Computed values

With HSE06+D3, we obtain for monoclinic AgSbI4 (space group C2/m) a calculated energy band gap of 1.92 eV. With HSE06, we obtain for orthorhombic CaBiO2Br (space group Cmcm) a calculated energy band gap of 4.36 eV. With r2SCAN, we obtain for hexagonal MnRh6B3 (space group P63mc) a calculated energy band gap of 0.00 eV. With HSE06@PBE, we obtain for polar orthorhombic hafnium dioxide (space group Pca21) a calculated energy band gap of 6.23 eV. Experiment gives HfO2 (phase not stated) a band gap of 5.8 eV. With HSE06@PBE, we obtain for trigonal MgCdTe2 (space group P3m1) a calculated energy band gap of 2.10 eV. Calculations on tetragonal MgCuAs (space group P4/nmm) with HSE06 yield a calculated energy band gap of 0.21 eV. Calculations on the orthorhombic WCrGe2Si2 (010) surface (space group Amm2) (6.9 Å thick film) with r2SCAN (remark: doubtful) yield a calculated energy band gap of 0.00 eV. With PBE0@PBE, we obtain for trigonal InGa5Al2Te8 (space group P3m1) a calculated energy band gap of 1.28 eV. Calculations on rhombohedral AlCu (space group R-3m) (ε_biax = +1% in the (10-10) plane) with r2SCAN yield a calculated energy band gap of 0.00 eV. As measured, unstrained AlCu (C2/m) has a band gap of 0 eV (metallic, no gap). With HSE06@PBE, we obtain for monoclinic BaGaSiH (space group Cm) a calculated energy band gap of 0.88 eV. Calculations on orthorhombic BaYCuTe3 (space group Cmcm) with HSE06 yield a calculated energy band gap of 1.23 eV. Calculations on behoite (beryllium dihydroxide) with HSE06 yield a calculated energy band gap of 7.28 eV. With HSEsol, we obtain for Tl2AuInS4 (space group I4/mcm) a calculated energy band gap of 0.58 eV. Calculations on ZB gallium(III) arsenide (P = 0.5 GPa) with PBE (remark: doubtful: the gap is so narrow that the bands may be crossed or inverted) yield a calculated energy band gap of 0.12 eV. In experiments on GaAs (zincblende, F-43m) at ambient pressure, the band gap is 1.42 eV (300 K, modulated photoreflectance). With revPBE+D3(BJ), we obtain for 2H-SiC (space group P63mc) (+1.6% biaxial strain in the (0001) plane, other dimensions held) a calculated energy band gap of 2.49 eV. When unstrained SiC (2H, P63mc) is measured, the band gap is 3.3 eV (298 K, indirect, approximate). Calculations on trigonal SrSn2P2 (space group P-3m1) with WC yield a calculated energy band gap of 0.00 eV. Calculations on tetragonal Hf3Al2 (space group P42/mnm) with r2SCAN yield a calculated energy band gap of 0.00 eV. With PBE, we obtain for a freestanding sheet of MnGaAlS4 a calculated energy band gap of 0.00 eV. Calculations on triclinic Na2B4O6(C2O4) (space group P1) with DD-r2SCANH yield a calculated energy band gap of 7.92 eV. Calculations on orthorhombic Cs2SrHgSb2 (space group Pmc21) with HSE06 yield a calculated energy band gap of 0.65 eV. Calculations on cubic Mg2Cd (space group Fm-3m) with PW91 yield a calculated energy band gap of 0.00 eV. With PBE+D3, we obtain for rhombohedral CsO3Cl (space group R3m) (at the lattice parameters of RbO3Cl) a calculated energy band gap of 4.56 eV. Calculations on orthorhombic CaGaAlO4 (space group Imma) with HSE06 yield a calculated energy band gap of 4.98 eV. With HSE06@PBE, we obtain for CdZn2Se3 (space group I-4m2) a calculated energy band gap of 1.89 eV. Calculations on rhombohedral Al2SeS (space group R3m) with PBEsol+D3 yield a calculated energy band gap of 1.12 eV. With GW (G₀W₀@PBEsol), we obtain for orthorhombic BC2N (space group P2221) (ε_biax = -0.8% in the (010) plane) a calculated energy band gap of 3.54 eV. As measured, unstrained BC2N (phase not stated) has a band gap of 2.0 eV. Calculations on 2H-SiGe (under biaxial strain of -2.4% in the (0001) plane, other dimensions fixed) with GW (G₀W₀@PBE) yield a calculated energy band gap of 0.85 eV. As measured, Si0.5Ge0.5 (alloy, amorphous) has an optical gap of 1.43 eV (film, hydrogenated a-Si,Ge:H, about 50 at.% Ge, magnetron sputtered, Tauc plot). Calculations on cubic cobalt monoxide (space group Fm-3m) with PBE+U yield a calculated energy band gap of 2.17 eV. With GW (G₀W₀@PBE), we obtain for cubic aluminium antimonide (AlSb) (space group F-43m) (P = 0.5 GPa) a calculated energy band gap of 1.69 eV. Measurements on AlSb (F-43m) at ambient pressure find a band gap of 1.62 eV (300 K). Calculations on Ruddlesden-Popper distrontium stannate (space group I4/mmm) with B3LYP yield a calculated energy band gap of 4.60 eV. In the lab, Sr2SnO4 (Cmce) shows an optical gap of 4.6 eV (roughly, at an unstated temperature, by optical absorption). With HSE06, we obtain for AgAsS2 (space group R-3) a calculated energy band gap of 2.16 eV. Measurements on AgAsS2 (phase not stated) find a band gap of 2.11 eV (295 K, indirect, polarization parallel to crystal axis, indirect absorption edge). With HSE06, we obtain for Pb7O(BO3)(CO3)3(OH)3 (space group P63mc) a calculated energy band gap of 4.43 eV.